DFT (r2SCAN) run on CaZnOS (space group Cmc21) finished: lattice vibrational entropy at 50 K = 7.2 J/(mol K), lattice vibrational entropy at 100 K = 27.6 J/(mol K), lattice vibrational entropy at 200 K = 69.6 J/(mol K), lattice vibrational entropy at 298 K = 102.0 J/(mol K), lattice vibrational entropy at 600 K = 166.4 J/(mol K), lattice vibrational entropy at 1000 K = 216.0 J/(mol K)
r²SCAN+rVV10 run on monoclinic TlOsOBr4 (space group C2/m) finished: hull distance = 0.0 meV per atom, E_coh per atom = 3.47 eV/atom, density of states at the Fermi level = 0.36 per eV per atom, γ_bare = 5.88 mJ/(mol K²), ρ_calc = 7.11 g/cc, formation energy with SOC = -0.645 eV/atom
PBEsol+DMFT run on TaMoS2Te2 (space group R3m) finished: electronic specific-heat coefficient γ = 10.530 mJ/(mol K²)
DFT (r2SCAN) run on PdAl phase finished: volume change on formation from the elements = -6.68 %, ΔHf = -180.16 kJ/mol, E(compound) − E(competing phases) = -19.44 kJ/mol
DFT (r2SCAN) run on YSc2Fe9 (space group R-3m) finished: hull distance = 11 meV per atom, E_coh per atom = 4.59 eV/atom, density of states at the Fermi level = 0.61 per eV per atom, γ_bare = 17.3 mJ/(mol K²), ρ_calc = 6.42 g/cc
r²SCAN+rVV10 run on orthorhombic Ba2ZnN (space group Pnma) finished: hull distance = 85 meV per atom, E_coh per atom = 3.19 eV/atom, density of states at the Fermi level = 0.47 per eV per atom, γ_bare = 4.40 mJ/(mol K²), ρ_calc = 5.09 g/cc
r²SCAN+rVV10 run on La4SnSe2S (space group Imma) finished: hull distance = 32 meV per atom, E_coh per atom = 5.58 eV/atom, density of states at the Fermi level = 0.40 per eV per atom, γ_bare = 7.60 mJ/(mol K²), ρ_calc = 6.11 g/cc, formation energy with SOC = -1.970 eV/atom
r²SCAN+rVV10 run on orthorhombic CsYHgSe3 (space group Cmcm) finished: Cv (T = 50 K) = 76.8 J/(mol K), Cv (T = 100 K) = 119.4 J/(mol K), Cv (T = 200 K) = 141.0 J/(mol K), Cv (T = 298 K) = 145.8 J/(mol K), Cv (T = 600 K) = 148.8 J/(mol K), Cv (T = 1000 K) = 149.4 J/(mol K)
r²SCAN+rVV10 run on BaEuMgSb2 (space group Cmc21) finished: hull distance = 0.0 meV per atom, E_coh per atom = 3.57 eV/atom, density of states at the Fermi level = 0.10 per eV per atom, γ_bare = 1.10 mJ/(mol K²), ρ_calc = 5.43 g/cc, formation energy with SOC = -1.168 eV/atom
PET-OMAD-S (machine-learned potential) run on cubic InTe (space group Fm-3m) finished: mean linear expansion coefficient α at 300 K = 24.24 ppm/K, mean Gruneisen parameter ⟨γ⟩ (300 K) = 2.341, molar heat capacity at constant pressure and 300 K = 51.74 J/(mol K), entropy (298.15 K) = 100.84 J/(mol K) [measured: InTe (I4/mcm): heat capacity = 50.68 J/(mol K) (298.15 K, adiabatic calorimetry), standard entropy = 105.7 J/(mol K) (298 K)]
DFT (r2SCAN) run on tetragonal Zr5AlSn2 (space group I4/mcm) finished: hull distance = 0.0 meV per atom, E_coh per atom = 5.41 eV/atom, density of states at the Fermi level = 0.83 per eV per atom, γ_bare = 15.52 mJ/(mol K²), ρ_calc = 6.85 g/cc, formation energy with SOC = -0.594 eV/atom
harmonic phonons (r²SCAN+U, with PBEsol+U's Born charges) run on monoclinic MgMnSi2O6 (space group C2/c) finished: first phononic bandgap edge ratio f_upper/f_lower from r2SCAN+U (1 when there is no gap) = 1.03, r2SCAN+U ZPE = 87.7 meV per atom, S_vib (298 K, r2SCAN+U) = 155 J/(mol K), phonon heat capacity at 298 K in the harmonic approximation (r2SCAN+U) = 166 J/(mol K)
DFT (r2SCAN) run on rhombohedral CaIr3Sn7 (space group R-3c) finished: hull distance = 44 meV per atom, E_coh per atom = 4.57 eV/atom, density of states at the Fermi level = 0.23 per eV per atom, γ_bare = 6.1 mJ/(mol K²), ρ_calc = 10.22 g/cc, formation energy with SOC = -0.345 eV/atom
PET-OMAD-S (machine-learned potential) run on tetragonal ordered AlP0.6Sb0.4 (space group I-4m2) finished: softest optical mode frequency at q = 0 (negative if unstable) = 56.20 cm⁻¹, mean linear expansion coefficient α at 300 K = 2.405 ppm/K, mean Gruneisen parameter ⟨γ⟩ (300 K) = 0.324, molar heat capacity at constant pressure and 300 K = 43.42 J/(mol K), entropy (298.15 K) = 54.70 J/(mol K)
PBEsol+DMFT run on Ni5AlSe2 (space group I4/mmm), sheet, 2 layers finished: electronic specific-heat coefficient γ = 12.352 mJ/(mol K²)
DFT (r2SCAN) run on SrPd2Bi (space group Pna21) finished: hull distance = 0.0 meV per atom, E_coh per atom = 3.75 eV/atom, density of states at the Fermi level = 0.27 per eV per atom, γ_bare = 2.52 mJ/(mol K²), ρ_calc = 8.98 g/cc, formation energy with SOC = -0.647 eV/atom
PBEsol+DMFT run on hexagonal TaCrB4 (11-20) (space group P6/mmm), film thickness 7.6 Å finished: electronic specific-heat coefficient γ = 10.872 mJ/(mol K²)
r²SCAN+U run on MnSnO4 (space group Cmmm) finished: lattice vibrational entropy at 100 K = 18.0 J/(mol K), lattice vibrational entropy at 200 K = 57.0 J/(mol K), lattice vibrational entropy at 298 K = 94.8 J/(mol K), lattice vibrational entropy at 600 K = 181.8 J/(mol K), lattice vibrational entropy at 1000 K = 253.8 J/(mol K)
DFT (r2SCAN) run on cubic YBiF6 (space group Fm-3m) finished: lattice vibrational entropy at 50 K = 51.2 J/(mol K), lattice vibrational entropy at 100 K = 118.4 J/(mol K), lattice vibrational entropy at 200 K = 217.6 J/(mol K), lattice vibrational entropy at 298 K = 286.4 J/(mol K), lattice vibrational entropy at 600 K = 418.4 J/(mol K), lattice vibrational entropy at 1000 K = 518.4 J/(mol K)
DFT (r2SCAN) run on Th3PN6 (space group Cmc21) finished: hull distance = 119 meV per atom, E_coh per atom = 6.49 eV/atom, density of states at the Fermi level = 0.58 per eV per atom, γ_bare = 13.7 mJ/(mol K²), ρ_calc = 8.90 g/cc, formation energy with SOC = -1.506 eV/atom
DFT (r2SCAN) run on monoclinic ZrRh3Si2 (space group C2/m) finished: hull distance = 54 meV per atom, E_coh per atom = 6.20 eV/atom, density of states at the Fermi level = 0.48 per eV per atom, γ_bare = 6.84 mJ/(mol K²), ρ_calc = 8.37 g/cc
r²SCAN+rVV10 run on monoclinic BiIn2GaS6 (space group P2_1/m) finished: Cv (T = 50 K) = 68 J/(mol K), Cv (T = 100 K) = 139 J/(mol K), Cv (T = 200 K) = 207 J/(mol K), Cv (T = 298 K) = 229 J/(mol K), Cv (T = 600 K) = 244 J/(mol K), Cv (T = 1000 K) = 247 J/(mol K)
PBEsol+DMFT run on hexagonal MoCo2 (10-10) (space group P6_3/mmc), film thickness 4.0 Å finished: electronic specific-heat coefficient γ = 24.582 mJ/(mol K²)
DFT (r2SCAN) run on KCu2NbS4 (space group Ama2) finished: Cv (T = 50 K) = 63.2 J/(mol K), Cv (T = 100 K) = 115.2 J/(mol K), Cv (T = 200 K) = 164.0 J/(mol K), Cv (T = 298 K) = 180.8 J/(mol K), Cv (T = 600 K) = 194.4 J/(mol K), Cv (T = 1000 K) = 197.6 J/(mol K)
DFT (r2SCAN) run on CrCoB3 (space group Cmcm) finished: hull distance = 6 meV per atom, E_coh per atom = 5.68 eV/atom, density of states at the Fermi level = 0.36 per eV per atom, γ_bare = 4.20 mJ/(mol K²), ρ_calc = 6.21 g/cc
DFT (r2SCAN) run on Mg3Ir2ZnSi2 (space group P3m1) finished: hull distance = 8 meV per atom, E_coh per atom = 4.38 eV/atom, density of states at the Fermi level = 0.17 per eV per atom, γ_bare = 3.12 mJ/(mol K²), ρ_calc = 7.49 g/cc, formation energy with SOC = -0.598 eV/atom
r²SCAN+U run on monoclinic Sr3CoMn2O9 (space group C2/m) finished: hull distance = 49 meV per atom, density of states at the Fermi level = 0.25 per eV per atom, γ_bare = 8.8 mJ/(mol K²), ρ_calc = 5.62 g/cc
DFT (r2SCAN) run on tetragonal Sr2MgAl3Ge4 (space group P-4m2) finished: hull distance = 105 meV per atom, E_coh per atom = 3.55 eV/atom, density of states at the Fermi level = 0.27 per eV per atom, γ_bare = 6.4 mJ/(mol K²), ρ_calc = 4.27 g/cc
DFT (r2SCAN) run on Ca2ScPd4Ga3 (space group P-4m2) finished: hull distance = 41 meV per atom, E_coh per atom = 4.10 eV/atom, density of states at the Fermi level = 0.53 per eV per atom, γ_bare = 12.5 mJ/(mol K²), ρ_calc = 6.51 g/cc
PBEsol+DMFT run on trigonal TaTiC (space group P31m) finished: electronic specific-heat coefficient γ = 4.554 mJ/(mol K²)
r²SCAN+rVV10 run on orthorhombic RbPSeS2 (space group Immm) finished: lattice vibrational entropy at 50 K = 34.0 J/(mol K), lattice vibrational entropy at 100 K = 77.5 J/(mol K), lattice vibrational entropy at 200 K = 139.0 J/(mol K), lattice vibrational entropy at 298 K = 181.5 J/(mol K), lattice vibrational entropy at 600 K = 263.0 J/(mol K), lattice vibrational entropy at 1000 K = 325.0 J/(mol K)
r²SCAN, harmonic run on Li2NiSi (space group F-43m) finished: ω_upper/ω_lower of the lowest phonon gap (r2SCAN, 1 if none) = 1.1, zero-point energy (r2SCAN) = 57.7 meV per atom, lattice vibrational entropy (r2SCAN, T = 298 K) = 82.0 J/(mol K), volumetric heat capacity at 298 K in the harmonic approximation (r2SCAN) = 2.97 MJ/(m³·K)